Simulation summary

We ran HSE06 on MnAg₂F₆ (space group P4₂/mnm, no. 136) and found that its electronic permittivity is 3.21, its refractive index is 1.79, its birefringence is 0.059, its reflectance below the gap is 0.080 and its electronic polarisability is 13.3 Å³ per formula unit.
We ran HSE06 on Pb2YSbO6 (space group C2/m) and found that its electronic permittivity is 4.99, its refractive index is 2.23, its birefringence is 0.034, its reflectance below the gap is 0.146 and its electronic polarisability is 19.6 Å³ per formula unit.
When alpha-ZnCl₂ is calculated with r2SCAN and r2SCAN+rVV10, the electronic permittivity is 3.00, the ionic permittivity is 2.24, the refractive index is 1.73, the birefringence is 0.033, the reflectance below the gap is 0.072 and the electronic polarisability is 6.87 Å³ per formula unit. Measurements on it find a refractive index of 1.687 (α, at 589 nm, lower of two principal indices).
When K₃SeO₄F (space group I4/mcm, no. 140) is calculated with HSE06, the electronic permittivity is 2.27, the refractive index is 1.51, the birefringence is 0.010, the reflectance below the gap is 0.041 and the electronic polarisability is 10.8 Å³ per formula unit.
We ran r2SCAN on cubic spinel In₅CuS₈ and found that its electronic permittivity is 7.49, its ionic permittivity is 5.73, its refractive index is 2.74, its birefringence is 0.000, its reflectance below the gap is 0.216 and its electronic polarisability is 50.4 Å³ per formula unit.
When Bi₂Sr₅O₂ (space group P4/mmm, no. 123) is calculated with r2SCAN and r2SCAN+rVV10, the electronic permittivity is 7.44, the ionic permittivity is 10.8, the refractive index is 2.73, the birefringence is 0.222, the reflectance below the gap is 0.215 and the electronic polarisability is 41.8 Å³ per formula unit.
We ran HSE06 on MoNbCa₂O₆ (space group C2/m, no. 12) and found that its electronic permittivity is 5.53, its refractive index is 2.35, its birefringence is 0.077, its reflectance below the gap is 0.163 and its electronic polarisability is 17.8 Å³ per formula unit.
When ZnCaOS (space group P6₃mc, no. 186) is calculated with HSE06, the electronic permittivity is 4.23, the refractive index is 2.06, the birefringence is 0.135, the reflectance below the gap is 0.120 and the electronic polarisability is 8.55 Å³ per formula unit.
When gamma-zirconium phosphate (Zr(H₂PO₄)(PO₄)·2H₂O) is calculated with HSE06, the electronic permittivity is 2.42, the refractive index is 1.56, the birefringence is 0.053, the reflectance below the gap is 0.047 and the electronic polarisability is 16.4 Å³ per formula unit.
When Pd₂P₂O₇ (space group C2/c, no. 15) is calculated with r2SCAN, the electronic permittivity is 4.40, the ionic permittivity is 1.89, the refractive index is 2.10, the birefringence is 0.225, the reflectance below the gap is 0.126 and the electronic polarisability is 17.7 Å³ per formula unit.
We ran HSE06 on Sr4GaRuO8 (space group Cmmm) and found that its electronic permittivity is 4.39, its refractive index is 2.10, its birefringence is 0.072, its reflectance below the gap is 0.125 and its electronic polarisability is 24.1 Å³ per formula unit.
We ran r2SCAN on MgP (space group P4₂/mnm, no. 136) and found that its electronic permittivity is 6.64, its ionic permittivity is 2.83, its refractive index is 2.58, its birefringence is 0.065, its reflectance below the gap is 0.194 and its electronic polarisability is 7.03 Å³ per formula unit.
When CdMg₄S₅ (space group I-4m2, no. 119) is calculated with r2SCAN, the electronic permittivity is 4.05, the ionic permittivity is 2.69, the refractive index is 2.01, the birefringence is 0.007, the reflectance below the gap is 0.113 and the electronic polarisability is 27.9 Å³ per formula unit.
When ordered Ba₀.₇₅Ca₀.₂₅O (space group Amm2, no. 38) is calculated with PBE0, the electronic permittivity is 3.56, the lowest optical vibration at Γ is -152 cm⁻¹ and the highest vibration at Γ, with the longitudinal shift is 464 cm⁻¹.
We ran r2SCAN on AlInF₄ (space group C2/c, no. 15) (remark: has imaginary modes) and found that its electronic permittivity is 3.30, its refractive index is 1.82, its birefringence is 0.298, its reflectance below the gap is 0.084, its electronic polarisability is 8.33 Å³ per formula unit and its highest polar longitudinal frequency is 757 cm-1.
When YSr₂F₈ (space group P-1, no. 2) is calculated with HSE06, the electronic permittivity is 2.49, the refractive index is 1.58, the birefringence is 0.207, the reflectance below the gap is 0.050 and the electronic polarisability is 12.0 Å³ per formula unit.
We ran r2SCAN+U and HSE06 on ZnCrO(PO4) (space group C2/c) and found that its electronic permittivity is 3.39, its refractive index is 1.84, its birefringence is 0.145, its reflectance below the gap is 0.088, its electronic polarisability is 9.53 Å³ per formula unit and its highest polar longitudinal frequency is 1153 cm-1.
We ran HSE06 on RhLa₆O₁₂ (space group R-3, no. 148) and found that its electronic permittivity is 5.35, its refractive index is 2.31, its birefringence is 0.107, its reflectance below the gap is 0.157 and its electronic polarisability is 42.9 Å³ per formula unit.
When Zn₂HgMg₂Se₅ (space group I-4m2, no. 119) is calculated with HSE06, the electronic permittivity is 5.74, the refractive index is 2.40, the birefringence is 0.061, the reflectance below the gap is 0.169 and the electronic polarisability is 36.7 Å³ per formula unit.
We ran B3LYP on Be₂SiO₄ (space group R-3, no. 148) and found that its electronic permittivity is 2.68.
We ran r2SCAN on CdSiP2 (space group I-42d) and found that its electronic permittivity is 9.61, its ionic permittivity is 2.52, its refractive index is 3.10, its birefringence is 0.048, its reflectance below the gap is 0.262 and its electronic polarisability is 15.0 Å³ per formula unit. As measured, it has a refractive index of 3.414 (at 632.8 nm, in the basal plane, 300 K) and a size of the birefringence of 0.05 (at 1060 nm, optically negative).
When BiLuO₃ (space group R3c, no. 161) is calculated with r2SCANh, the electronic permittivity is 4.63, the lowest optical vibration at Γ is 73 cm⁻¹ and the highest vibration at Γ, with the longitudinal shift is 648 cm⁻¹.
We ran r2SCAN on Ta₂Mg₃O₈ (space group I4₁/a, no. 88) and found that its electronic permittivity is 3.79, its lowest optical vibration at Γ is 60 cm⁻¹ and its highest vibration at Γ, with the longitudinal shift is 891 cm⁻¹.
When V3O5 (space group P-1) is calculated with HSE06, the electronic permittivity is 6.13, the refractive index is 2.48, the birefringence is 0.199, the reflectance below the gap is 0.180 and the electronic polarisability is 12.4 Å³ per formula unit. Experimentally, V3O5 (semiconducting low-temperature phase, P2/c) has an electronic permittivity of 3.3 (single crystal, 296 K, reflectance spectra).
When TiIn₂ZnO₆ (space group R3, no. 146) is calculated with r2SCAN, the electronic permittivity is 4.83, the ionic permittivity is 15.5, the refractive index is 2.20, the birefringence is 0.115, the reflectance below the gap is 0.140 and the electronic polarisability is 15.5 Å³ per formula unit.
We ran r2SCAN and HSE06 on AlCuCsF₆ (space group Pnma, no. 62) (remark: has imaginary modes) and found that its electronic permittivity is 2.18, its refractive index is 1.48, its birefringence is 0.031, its reflectance below the gap is 0.037, its electronic polarisability is 8.56 Å³ per formula unit and its highest polar longitudinal frequency is 700 cm-1.
When UBaO₄ (space group Pbcm, no. 57) is calculated with HSE06, the electronic permittivity is 4.01, the refractive index is 2.00, the birefringence is 0.069, the reflectance below the gap is 0.111 and the electronic polarisability is 11.6 Å³ per formula unit.
When scheelite-type CaSeO₄ is calculated with r2SCAN, the electronic permittivity is 3.11, the lowest optical vibration at Γ is 150 cm⁻¹ and the highest vibration at Γ, with the longitudinal shift is 930 cm⁻¹.
When BaAg2MgV2O8 (space group P-3) is calculated with HSE06, the electronic permittivity is 3.93, the refractive index is 1.98, the birefringence is 0.018, the reflectance below the gap is 0.109 and the electronic polarisability is 22.4 Å³ per formula unit.
We ran r2SCAN and r2SCAN+rVV10 on Cu₂RbI₃ (space group Cmcm, no. 63) and found that its electronic permittivity is 4.14, its ionic permittivity is 3.82, its refractive index is 2.03, its birefringence is 0.024, its reflectance below the gap is 0.116 and its electronic polarisability is 24.2 Å³ per formula unit.
When CoF₃ (space group I4/mcm, no. 140) is calculated with HSE06, the electronic permittivity is 2.73, the refractive index is 1.65, the birefringence is 0.032, the reflectance below the gap is 0.061 and the electronic polarisability is 4.83 Å³ per formula unit. Measurements on CoF3 (R-3c) find a refractive index of 1.703 (at 589 nm, middle principal value).
We ran HSE06 on Ta₂TiZnBa₄O₁₂ (space group P4/mmm, no. 123) and found that its electronic permittivity is 4.61, its refractive index is 2.15, its birefringence is 0.000, its reflectance below the gap is 0.133 and its electronic polarisability is 35.0 Å³ per formula unit.